Calculated properties

Q: What does r2SCAN+U give for FeAcPb<sub>2</sub>O<sub>6</sub> (R3, rhombohedral)?
A: The occupation n_6d per Ac atom is 1.1, the Ac 6d-band center vs. VBM (occupied states) is -3.58 eV, the occupation n_5f per Ac atom is 0.5, the Ac 5f-band center vs. VBM (occupied states) is -3.16 eV, the occupation n_2p per O atom is 4.9 and the O 2p-band center vs. VBM (occupied states) is -2.62 eV.

Task: estimate the HSEsol result for a (10-10) slab of Al<sub>4</sub>MgSr (P6/mmm, hexagonal) (8.0 Å slab).
Answer: electron work function 4.44 eV

Task: estimate the r²SCAN result for Be<sub>3</sub>Pt<sub>4</sub>Ta (P4/mmm, tetragonal).
Answer: average volume of tantalum atoms by Bader partitioning 13.4 Å³, average volume of platinum atoms by Bader partitioning 20.2 Å³ and average volume of beryllium atoms by Bader partitioning 1.9 Å³

Task: estimate the r²SCAN result for CuIr<sub>4</sub>Ca<sub>2</sub>Ge<sub>3</sub> (P-4m2, tetragonal).
Answer: bulk modulus B<sub>0</sub> 152 GPa

Q: What does r2SCAN+U give for MnMg<sub>2</sub>F<sub>6</sub> (P4<sub>2</sub>/mnm, tetragonal)?
A: The hole effective mass in the ab plane is 2.5 m_e.

Q: What does r²SCAN give for a (210) slab of cubic perovskite CdCsF₃ (terminated by F (out of CsF) over CdF (out of CdF₂) and CsF, from the bulk band edges)?
A: The CBM depth below vacuum is 3.67 eV.

Task: estimate the r²SCAN result for SnTiZrO<sub>6</sub> (P4<sub>2</sub>nm, tetragonal) (remark: signs depend on the cell's orientation).
Answer: piezoelectric tensor component e<sub>15</sub> -0.20 C/m², piezoelectric tensor component e<sub>31</sub> -0.56 C/m² and piezoelectric tensor component e<sub>33</sub> -0.25 C/m²

Task: estimate the r²SCAN result for Fe<sub>2</sub>MgB<sub>4</sub> (Immm, orthorhombic).
Answer: net magnetic moment μ 0.00 μB/atom

Task: estimate the HISS result for a (110) slab of In<sub>4</sub>PdLa (Cmcm, orthorhombic) (13.2 Å slab) (remark: doubtful: it includes the strain energy of another functional's geometry).
Answer: surface energy per unit area 0.97 J/m²

Task: estimate the r²SCAN result for GaLa<sub>4</sub>Si<sub>3</sub> (Pmm2, orthorhombic).
Answer: maximum ρλ over the transport axes 172 ×10⁻¹⁶ Ω m²

Task: estimate the r2SCAN+U result for VNbAlO<sub>6</sub> (P4<sub>2</sub>nm, tetragonal).
Answer: formation enthalpy -2.91 eV atom⁻¹

Task: estimate the r²SCAN result for Cu<sub>2</sub>Bi<sub>2</sub>O<sub>2</sub>TeS (P4mm, tetragonal).
Answer: occupation n_3p per S atom 5.0 and S 3p-band center vs. VBM (occupied states) -4.07 eV

Q: What does r²SCAN give for Eu<sub>2</sub>BrClF<sub>2</sub> (P4mm, tetragonal)?
A: The rms thermal displacement of Eu atoms parallel to c at 298 K is 0.111 Å, the r.m.s. amplitude of thermal vibration of Eu transverse to the c-axis at T = 298 K is 0.092 Å, the rms thermal displacement of Br atoms parallel to c at 298 K is 0.106 Å, the r.m.s. amplitude of thermal vibration of Br transverse to the c-axis at T = 298 K is 0.108 Å, the rms thermal displacement of Cl atoms parallel to c at 298 K is 0.128 Å and the r.m.s. amplitude of thermal vibration of Cl transverse to the c-axis at T = 298 K is 0.114 Å.

Task: estimate the r2SCAN+rVV10 with HSE06 band edges result for aluminum on the zinc site in In<sub>2</sub>ZnTe<sub>3</sub>Se (P1, triclinic) (at the defect's most favorable μ limit) (remark: further charges may be stable).
Answer: charge-state +1 formation energy (E<sub>F</sub> at the VB maximum) -0.36 eV and charge-state 0 formation energy (E<sub>F</sub> at the VB maximum) 1.27 eV

Task: estimate the r2SCAN+rVV10 result for the TiSi<sub>2</sub> (111) (Fddd)/orthorhombic BaZnF<sub>4</sub> (110) interface (remark: this method failed a lab check: work of separation).
Answer: work of separation per unit area 0.70 J/m²

Task: estimate the r²SCAN result for IrRhVMg (F-43m, cubic).
Answer: interband part of Im ε(ω) at a photon energy of 3 eV 22 and interband part of Im ε(ω) at a photon energy of 5 eV 8.8

Q: What does r²SCAN give for Ir<sub>3</sub>MnHf<sub>4</sub> (I4/mmm, tetragonal)?
A: The average Hf Bader charge is 1.66 e, the average Mn Bader charge is -0.56 e and the average Ir Bader charge is -2.03 e.

Q: What does HSE give for CaGe4O9 (P321)?
A: The mean atomic volume is 12.3 Å^3/atom.

Q: What does r²SCAN give for In<sub>3</sub>MnSc<sub>3</sub>Ge<sub>2</sub> (P-62m, hexagonal)?
A: The occupation n_3d per Sc atom is 1.9, the occupied Sc 3d band centre relative to E<sub>F</sub> is -1.87 eV, the occupation n_3d per Mn atom is 5.7, the occupied Mn 3d band centre relative to E<sub>F</sub> is -2.62 eV, the occupation n_5s per In atom is 1.1 and the occupied In 5s band centre relative to E<sub>F</sub> is -6.37 eV.

Q: What does r²SCAN give for Zr<sub>3</sub>Lu<sub>4</sub>O<sub>12</sub> (P-1, triclinic)?
A: The mean atomic volume is 12.7 Å^3/atom.

Task: estimate the r2SCAN+rVV10 result for P4/mmm TiAlN2(001) [rock salt (100)] on Fm-3m PbSe(100).
Answer: d<sub>min</sub> (film–substrate) 2.81 Å

Task: estimate the r2SCAN+rVV10 result for CuGdBaSe<sub>2</sub>S (Cmcm, orthorhombic).
Answer: energy above hull (E<sub>hull</sub>) 0.0 meV atom⁻¹, cohesive energy of the solid 5.09 eV atom⁻¹ and ρ<sub>calc</sub> 6.16 g cm⁻³

Q: What does r²SCAN give for NiMoTi<sub>2</sub> (P4/mmm, tetragonal)?
A: The average Ti Bader charge is 1.19 e, the average Mo Bader charge is -1.13 e and the average Ni Bader charge is -1.26 e.

Q: What does r2SCAN+rVV10 give for PdTa<sub>2</sub>S<sub>6</sub> (C2/m, monoclinic)?
A: The mean atomic volume is 19.5 Å^3/atom.
Experimentally, it has a volume of 19.25 Å³/atom (diffraction).

Q: What does r²SCAN give for Rh<sub>2</sub>Co<sub>3</sub>Fe<sub>3</sub> (Amm2, orthorhombic)?
A: The rigidity modulus is 86 GPa and the modulus of elasticity in tension is 225 GPa.

Q: What does r²SCAN give for Al<sub>4</sub>Pt<sub>3</sub>Rh (R3, rhombohedral)?
A: The occupation n_4d per Rh atom is 8.5, the occupied Rh 4d band centre relative to E<sub>F</sub> is -2.59 eV, the occupation n_5d per Pt atom is 9.0, the occupied Pt 5d band centre relative to E<sub>F</sub> is -4.05 eV, the occupation n_3p per Al atom is 2.1 and the occupied Al 3p band centre relative to E<sub>F</sub> is -4.49 eV.

Task: estimate the r2SCAN+rVV10 result for MnGeSe<sub>4</sub> (P2/m, monoclinic) (T = 300 K) (remark: metallic, and in good metals electrons carry most of the heat; the lattice part leaves out scattering by electrons, so may be too high).
Answer: lattice thermal conductivity (κ<sub>l</sub>) along [100] 13 W/m-K, b-direction phonon thermal conductivity k<sub>ph</sub> 14 W/m-K and c-axis phonon thermal conductivity k<sub>ph</sub> 2.8 W/m-K

Task: estimate the rVV10 result for a two-dimensional structure of GeP (R3m, rhombohedral) (thickness of 2 layers) (remark: doubtful).
Answer: CBM depth below vacuum 4.80 eV

Q: What does r2SCAN with HSE06 band edges give for Si on Ga's site in CuPt-ordered Ga2AsP (R3m) (site 3a at 0 0 0)?
A: The E(0/1+) - E<sub>VBM</sub> is 1.84 eV and the E<sub>CBM</sub> - E(0/1+) is 0.01 eV.

Q: What does r2SCAN shifted to the HSE06 gap give for TlRhF4 (C2/c)?
A: The refractive index at 589 nm normal to the bc plane is 1.96, the n<sub>c</sub>(589 nm) is 2.13 and the b-axis refractive index at 589 nm is 2.15.

Q: What does r2SCAN-L give for a neutral missing copper atom in ZrTiCuS<sub>4</sub> (Imma, orthorhombic) (28-atom supercell)?
A: The DOS within ~0.4 eV of E<sub>F</sub> is 0.473 states/eV per atom.

Task: estimate the r²SCAN result for In<sub>2</sub>Pd<sub>4</sub>MgY (R-3m, rhombohedral).
Answer: average Y Bader charge 1.72 e, average Mg Bader charge 1.61 e, average Pd Bader charge -0.99 e and average In Bader charge 0.32 e